Simulation summary

At the HSE06 level, ZrTi2Ni3Si3 [P3m1, No. 156] (in the ZrTi2Pt3Si3 lattice) shows a lowest optical phonon at the zone centre (negative if imaginary) of 98.53 cm⁻¹.
At the r2SCAN with spin–orbit coupling level, holes in AgCuIn2Se4 [I-4, No. 82] (remark: The undoped crystal's own electrons and holes change the coefficient by 10 μV/K or more up to 10¹⁸ per cm³ at 300 K, up to 10¹⁹ at 600 K and up to 10²⁰ at 900 K, and the second set's often at heavier doping and lower temperature too. Those values, of which some even have their sign reversed, hang on the gap, and on giving electrons and holes the same relaxation time. r2SCAN usually makes a gap too narrow. HSE06 gives these bands a gap of 0.77 eV) shows a highest power factor over relaxation time (with a coefficient of at least 100 microvolt per K, 300 K) of 12 ×10¹⁰ W/(m K² s).
At the r2SCAN with HSE06 band edges level, Yb on Ge(110) shows an electron barrier of 0.51 eV and a hole barrier of 0.15 eV.
At the r²SCAN level, AlSnO3 [P-31m, No. 162] (for T = 300 K) shows a lattice thermal conductivity within one 100 nm grain (a) of 11 W/(m K), a lattice thermal conductivity within one 100 nm grain (b) of 11 W/(m K) and a lattice thermal conductivity within one 100 nm grain (c) of 4.7 W/(m K).
At the RPBE level, a (20-1)-oriented Er2FeSi2 surface [C2/m, No. 12] shows an adsorption energy of H by RPBE of -0.30 eV, an adsorption energy of CH3 by RPBE of 0.47 eV and an adsorption energy of H less that of CH3 by RPBE of -0.77 eV.
At the r²SCAN level, ordered AlP0.25As0.75 [Amm2, No. 38] (in the Ga4PAs3 lattice) shows a mean distance to the nearest neighbour of 2.411 Å and a mean distance from the Al site to its 4 nearest neighbours of 2.430 Å.
According to r²SCAN, Ho3ScO6 [R-3] (at 600 K) has a median free path (heat carriers) of 58 nm, a median speed (heat carriers) of 2.9 km/s and a median lifetime (heat carriers) of 17 ps.
At the HSE06 level, La2Ni2SnSiAs2 [P4mm] (-1% biaxial strain in the (001) plane) shows a computed band gap of 0.00 eV.
According to r2SCAN+rVV10 with HSE06 band edges, a vacant P site (Va(P)) in Cs2RbInP2 [Ibam, No. 72] (at the chemical potential limit most favorable to the defect) has a formation energy with Fermi level in mid gap of 0.73 eV.
According to r²SCAN, MgSc2Pd3 [P4/mmm, No. 123] has an energy of formation of -0.88 eV per atom.
At the r²SCAN level, MgB2O4 (magnesium metaborate) [I-4, No. 82] shows a volume of 8.3 Å³ per atom.
At the r2SCAN+rVV10 with HSE06 band edges level, P at the Si position (P(Si)) in AgAlSiSe4 [I-4, No. 82] shows a transition level above valence band (+1/0) of 1.56 eV, a transition level below conduction band (+1/0) of 1.38 eV, a transition level above valence band (0/-1) of 1.85 eV and a transition level below conduction band (0/-1) of 1.09 eV.
According to r2SCAN+U, Ba2CaAg2CuF14 [C2/c, No. 15] has a field gradient Vzz (Ca) of 2.58 ×10²¹ V/m², a field gradient's asymmetry (Ca) of 0.37, a quadrupole coupling size (Ca) of 2.55 MHz, a highest NQR line (Ca) of 0.539 MHz, a field gradient Vzz (Cu) of -21.0 ×10²¹ V/m² and a field gradient's asymmetry (Cu) of 0.42.
At the r²SCAN level, Ru2CuNiAl4 [P4mm, No. 99] shows a density of states within about 0.2 eV of the Fermi level of 0.427 states/eV per atom, a shear modulus (Hill average) of 90.26 GPa, a Young's modulus (Hill average) of 232.2 GPa, an elastic constant C11 of 268.1 GPa, an elastic constant C12 of 121.5 GPa and an elastic constant C13 of 148.5 GPa.
According to r²SCAN, Pt4ZnAl3 [I4/mmm, No. 139] has an absorption of a small sphere in water (400 to 700 nm) of 17 μm²/μm³ and an absorption of a small sphere in water (700 to 1350 nm) of 7.4 μm²/μm³.
At the OFR2 level, Fe3Co5 [Cmmm, No. 65] shows a largest atomic moment of 2.81 μB, a magnetisation of 2.26 T, a size of the spin polarisation at Fermi level of 63 % and a lead of parallel spins over the best other order of 160 meV per magnetic atom.
At the r²SCAN level, Hf2ZrNiPd3As4 [Pm] shows an elastic constant (C11) of 181 GPa, an elastic constant (C12) of 103 GPa, an elastic constant (C13) of 91.5 GPa, an elastic constant (C22) of 211 GPa, an elastic constant (C23) of 112 GPa and an elastic constant (C33) of 242 GPa.
At the r2SCAN+rVV10 level, CsInPuSe3 [P2_1/m, No. 11] shows a site moments (Pu) of 4.64 μB.
According to r2SCAN+rVV10 with HSE06 band edges, Pnma GeS(100) on P42/mnm MnO2(101) has a valence offset (film less substrate) of 1.41 eV and a conduction offset (film less substrate) of 1.32 eV.
At the r2SCAN+rVV10 level, NaSrI2Br [P2_1/m, No. 11] shows a nearest neighbours (Sr–Br) of 3.03 Å and a nearest neighbours (Na–I) of 3.13 Å.
At the r²SCAN level, Zr2Ag [I4/mmm] shows a rms displacement at 298 K (Zr, c) of 0.087 Å, a rms displacement at 298 K (Zr, perpendicular to c) of 0.078 Å, a rms displacement at 298 K (Ag, c) of 0.115 Å and a rms displacement at 298 K (Ag, perpendicular to c) of 0.111 Å.
At the r2SCAN+rVV10 level, MnTaTe4 [C2/m, No. 12] shows a net moment of 0.67 μB per atom.
According to HSE06, a neutral vacant S site (Va(S)) in gersdorffite-P213 (nickel sulfarsenide) (24-atom supercell) has a density of states within about 0.4 eV of the Fermi level of 0.391 states/eV per atom.
At the r2SCAN+rVV10 level, AmTl9Po6 [I4/m, No. 87] shows a states at the Fermi level per eV per atom of its element (Am 6d) of 0.086, a states at the Fermi level per eV per atom of its element (Am 5f) of 2.27, a states at the Fermi level per eV per atom of its element (Tl 6s) of 0.058, a states at the Fermi level per eV per atom of its element (Tl 6p) of 0.047 and a states at the Fermi level per eV per atom of its element (Po 6p) of 0.41.
According to r²SCAN, Sr2Cu2Sn [Immm, No. 71] has an energy of formation of -0.33 eV per atom.
According to r²SCAN, AgZnAl2 [C2/m, No. 12] has a reflectance (450 nm) of 76 %, a reflectance (550 nm) of 74 %, a reflectance (633 nm) of 79 % and a reflectance (650 nm) of 80 %.
At the r²SCAN level, Ba3Lu4O9 [R32, No. 155] shows a computed band gap of 3.60 eV. In the lab, Ba3Lu4O9 (R3) shows a band gap of 5.64 eV (powder, diffuse reflectance).
At the r2SCAN+rVV10 level, Na2CuPuCl8 [P-1] shows a nearest neighbours (Cu–Cl) of 2.23 Å, a nearest neighbours (Pu–Cl) of 2.58 Å and a nearest neighbours (Na–Cl) of 2.69 Å.
According to r2SCAN+rVV10, La3SbPN [P21/m] has a volume of 30.2 Å³ per atom.
At the r²SCAN level, Sr2NiH4 [Pmmn] shows an electron mass (along b) of 0.56 m_e, an electron mass (along a) of 1.0 m_e and an electron mass (along c) of 2.8 m_e.
According to B1WC, ordered Cd0.75Hg0.25S0.5Te0.5 [P3m1, No. 156] has a computed band gap of 0.55 eV.
At the GAM level, TiSi3C4 [P3m1] (+2.4% uniaxial strain along [1-100]) shows a volume of 11.1 Å³ per atom.